Computed values

We ran HSEsol on a sheet of InGaSe2 in P63mc (2 layers) (remark: doubtful) and found that its surface electron affinity (EA) is 4.16 eV.
When rock-salt thorium monoselenide is calculated with DFT (PBEsol), the resistivity of a square wire of width 8 nm at 300 K is 22.6 micro-ohm cm.
When K1 P1 S2 Sc2 in R-3m is calculated with r²SCAN+rVV10, the calculated dE_g/d ln V is 2.46 eV, the pressure coefficient of the energy gap (dE_g/dp) is -37.0 meV per GPa and the calculated dE_g^dir/d ln V is 1.18 eV.
We ran rev-vdW-DF2 on F2 I3 Ir1 in C2/m and found that its ΔHf is -0.70 eV/atom.
We ran DFT (PBEsol) on Ga1 Ge1 Rh1 in F-43m and found that its ωln is 3.8 meV, its London magnetic penetration depth of the defect-free crystal is 55 nm, its coherence length ξ of the defect-free superconductor is 17 nm, its Fermi-surface variation of the superconducting energy gap Δ is 13 % and its electron–phonon coupling constant times mean square phonon energy is 179 meV².
We ran DFT (PBEsol) on L12 ZrIr3 in Pm-3m and found that its electron-phonon coupling parameter is 0.394 and its electron mean free path at 300 K is 10.38 nm.
We ran PBE+D3 on B2 LiHg (remark: without LO-TO splitting) and found that its top zone-centre optical mode is 248 cm^-1.
We ran DFT (PBEsol) on AlBN2 in P-4m2 (+3% shear strain between [001] and [100]) and found that its harmonic mean of the directional hole effective masses is 1.295 m₀, its G_Hill is 181.8 GPa, its polycrystalline Young's modulus (Hill) is 444.9 GPa, its energy difference ΔE with respect to the unstrained lattice is 4.568 meV per atom and its shearing stress (τ) is 6.072 GPa.
We ran r²SCAN+rVV10 on Bi3 Br3 O2 S1 in P4mm and found that its calculated VBM–CBM gap is 0.95 eV.
As measured, PtGa2 (Fm-3m) has a volume of 17.21 Å³/atom (diffraction). When fluorite-type PtGa2 in Fm-3m is calculated with DFT (r2SCAN), the cell volume per atom is 17.4 Å^3/atom.
We ran DFT (r2SCAN) on C1 Ta1 V1 in P3m1 and found that its lowest zone-center optical phonon frequency (negative if imaginary) is 172.9 cm^-1, its phonon-limited basal-plane resistivity at 300 K is 25.12 micro-ohm cm, its phonon-limited resistivity along the c axis at 300 K is 20.39 micro-ohm cm, its electron-phonon coupling parameter is 0.186 and its electron mean free path at 300 K is 11.38 nm.
We ran DFT (r2SCAN) on Ni1 Pd2 Te2 in P-4m2 and found that its net magnetization is 0.00 μ_B/atom.